Within PBEsol, B2 ZrRu (Pm-3m) (remark: without LO-TO splitting) is found to have a highest zone-center phonon of 190 cm⁻¹.
Within r2SCAN, ThTl2In (P4/mmm) is found to have a density of 11.50 g/cm³, a cohesive energy of 3.42 eV/atom and a states at Fermi level of 0.631 per eV per atom.
Within r2SCAN+rVV10, Eu2CrO4 (I4/mmm, no. 139) is found to have a density of 7.96 g/cm³, an energy above competing phases of -94 meV/atom, a cohesive energy of 5.95 eV/atom and a states at Fermi level of 1.30 per eV per atom.
In experiments on CsV2O5 (monoclinic, P21/c), the density is 3.87 g/cm³. Within r2SCAN+U, CsV2O5 (P4/nmm, no. 129) is found to have a density of 3.30 g/cm³ and an energy above competing phases of 8 meV/atom.
GaSb, doped with 10^19.05 cm⁻³ Zn, grown at 450 °C with anion share 0.4 was studied in VASP (PBEsol), where its log10 of the holes per cm³ equals 19.28, its acceptor level equals 0.0105 eV, its log10 of the compensating charge per cm³ equals 12.63 and its supersaturation equals -0.556 eV.
KNaSn2Br6 (R3) was studied in HSE06, where its calculated band gap equals 2.47 eV.
wulfenite (PbMoO4) (I41/a) was studied in HSE06, where its calculated least direct gap equals 3.88 eV.
Within r2SCAN, Pd3Pb2S2 (C222) is found to have a formation energy of -0.47 eV per atom.
Na3LuF6 (Cm) was studied in r2SCAN, of the electrons alone, at long wavelengths, where its birefringence equals 0.022 and its refractive index equals 1.427.
Within r2SCAN, Y2Fe2Co9Ni6 (R-3m) is found to have a calculated band gap of 0.00 eV.
Within r2SCAN, Co2NiCu2 (R-3m, no. 166) is found to have a density of 9.16 g/cm³, an energy above competing phases of 77 meV/atom, a cohesive energy of 4.31 eV/atom and a states at Fermi level of 0.63 per eV per atom.
Experimentally, Ba3Ti3O6(BO3)2 (P-62m) has a volume of 13.03 Å³/atom (diffraction). Within r2SCAN, Ba3Ti3O6(BO3)2 (P31m) (no spin) is found to have a volume of 12.9 Å³ per atom.
Within EAM (force field), AgMo3 (P4/mmm, no. 123) (remark: doubtful: it relaxed to a cell whose proportions differ from the given one's by over 8%) is found to have a bulk modulus of 210 GPa.
Within PBEsol, La4BiSb3 (Pm-3m, no. 221) is found to have a transverse speed of sound in a polycrystal of 2.095 km/s and an elastic Debye temperature of 214.4 K.
KFe2As2 (I4/mmm, no. 139) was studied in r2SCAN, where its largest atomic moment equals 2.86 μB and its size of the spin polarisation at Fermi level equals 0.0 %.
BiHfSbO6 (P312, no. 149) was studied in r2SCANh, where its formation energy equals -2.19 eV per atom.